Q: What does HSE06 hybrid DFT give for VNiF6 [R-3, #148]?
A: The double refraction at 193 nm calculated from HSE06 hybrid-functional bands is 0.251 and the real part of the complex refractive index at 193 nm from HSE06 bands is 1.97.

Task: estimate the r2SCAN meta-GGA result for SnInTi4N2 [P-6m2, #187].
Answer: indium electric field gradient (V_zz) -22.5 ×10²¹ V/m², η_Q(In) 0.00, size of the In NMR quadrupolar coupling C_Q 421 MHz, frequency of the uppermost In NQR line 70.1 MHz, tin electric field gradient (V_zz) -26.2 ×10²¹ V/m² and η_Q(Sn) 0.00

Q: What does r2SCAN meta-GGA give for Ir4MgY2Ge3 [P-4m2, #115]?
A: The computed band gap is 0.00 eV.

Task: estimate the r2SCAN + spin-orbit coupling result for Ca2H2Te [I4/mmm, #139].
Answer: SOC-induced valence-band spin splitting 0.00 meV, valence-band spin-splitting strength α_v 0.00 eV Å, spin splitting of the conduction band 0.00 meV and coefficient α of the linear-in-k spin splitting in the conduction band 0.00 eV Å

Task: estimate the r2SCAN meta-GGA result for a neutral P vacancy (site 3 of 3) in Ga3AlNP3 [R3m] (32-atom cell, from the pure elements).
Answer: energy of formation 2.99 eV

Q: What does HSE06 hybrid DFT give for Zn8SeTe7 [P3m1]?
A: The computed band gap is 1.65 eV.

Q: What does r2SCAN meta-GGA give for GaZnZr6 [P4/mmm, #123]?
A: The second-order elastic constant C11 is 149 GPa, the second-order elastic constant C12 is 75.8 GPa, the second-order elastic constant C13 is 76.1 GPa, the second-order elastic constant C33 is 147 GPa, the second-order elastic constant C44 is 66.7 GPa and the second-order elastic constant C66 is 66.5 GPa.

Task: estimate the SOGGA result for Mg2BaLi2Ge2 [R-3m, #166].
Answer: average volume per atom 22.1 Å^3/atom
In the lab, Mg2BaLi2Ge2 (R-3m) shows a volume of 22.88 Å³/atom (298 K, diffraction).

Q: What does PET-OMat-S (machine-learned potential) give for Be2BaP2 [P-3m1, #164]?
A: The K_0 is 64 GPa.

Q: What does r2SCAN meta-GGA give for Zr3La [P4/mmm, #123]?
A: The formation energy from the elements is 0.13 eV atom⁻¹.

Task: estimate the r2SCAN meta-GGA result for the 119Sn Mössbauer spectrum of SnZn5Y2 [Cmcm, #63].
Answer: isomer shift (IS) at the Sn site relative to CaSnO3 or SnO2 1.70 mm/s, Sn quadrupole splitting 0.39 mm/s, tin electric field gradient (V_zz) -4.73 ×10²¹ V/m² and η_Q(Sn) 0.21

Task: estimate the r2SCAN meta-GGA result for PdTaTi2 [P4/mmm, #123].
Answer: first-neighbor distance r(Ti–Pd) 2.76 Å and first-neighbor distance r(Ti–Ta) 2.79 Å

Task: estimate the r2SCAN meta-GGA result for an YC2/6H-SiC (000-1) Schottky junction.
Answer: interface energy per unit area 1.60 J/m2

Q: What does r2SCAN meta-GGA give for Sn3Pd5Ca [Cmcm, #63]?
A: The average Bader volume per Ca atom is 16.4 Å3, the average Bader volume per Pd atom is 20.5 Å3 and the average Bader volume per Sn atom is 22.9 Å3.

Q: What does r2SCAN+U give for CuNiF5 [P-1]?
A: The VB1–VB2 splitting in the spin channel of the VBM is 0.40 eV.

Task: estimate the r2SCAN meta-GGA result for Ga6RuGd2 [Fm-3m, #225].
Answer: formation energy from the elements -0.61 eV atom⁻¹

Task: estimate the r2SCAN meta-GGA result for Os2SrO6 [P-31m, #162] ((0001)-plane biaxial strain: +0.5%).
Answer: lowest zone-center optical phonon frequency (negative if imaginary) 101.4 cm^-1

Q: What does HSE06 + spin-orbit coupling give for KCu3Se2 [C2/m]?
A: The S (undoped, 600 K) is -337 μV K⁻¹ and the S (undoped, 900 K) is -241 μV K⁻¹.

Task: estimate the r2SCAN meta-GGA result for W0.61Co0.39 glass (remark: a learned potential made the glass; some cells are partly ordered).
Answer: isochoric specific heat capacity from harmonic phonons at 100 K 0.121 kJ/(kg K), isochoric specific heat capacity from harmonic phonons at 150 K 0.150 kJ/(kg K), isochoric specific heat capacity from harmonic phonons at 200 K 0.163 kJ/(kg K), isochoric specific heat capacity from harmonic phonons at 250 K 0.170 kJ/(kg K), isochoric specific heat capacity from harmonic phonons at room temperature 0.174 kJ/(kg K) and isochoric specific heat capacity from harmonic phonons at 400 K 0.178 kJ/(kg K)

Q: What does r2SCAN+rVV10 give for an anti-ThCr2Si2-type Gd2BiO2 (001)/cubic Li2AgSb (110) stack (remark: this method failed a lab check: work of separation)?
A: The ideal work of separation (W_sep) is 1.76 J/m2.

Q: What does r2SCAN meta-GGA give for K3GaF6 (potassium hexafluorogallate) [R-3, #148]?
A: The number of 2p electrons per fluorine atom in filled states is 5.7 and the DOS-weighted average of E − E_VBM over occupied F 2p states is -0.90 eV.

Task: estimate the r2SCAN+rVV10 result for C2H5N5 [P31, #144].
Answer: effective hole mass parallel to the ab plane 10 m_0 and c-axis hole effective mass 8.4 m_0

Q: What does r2SCAN meta-GGA give for AlZn2Pt [P63/mmc, #194]?
A: The N(E_F) with SOC is 0.20 per eV per atom and the cohesive energy including spin-orbit coupling is 3.49 eV atom⁻¹.

Q: What does r2SCAN meta-GGA give for a (100)-oriented Be2Ge2AsP3 surface [C2, #5] (terminated by half a layer of P, with BeGe beneath, from the bulk band edges)?
A: The conduction band minimum below the vacuum level is 4.57 eV.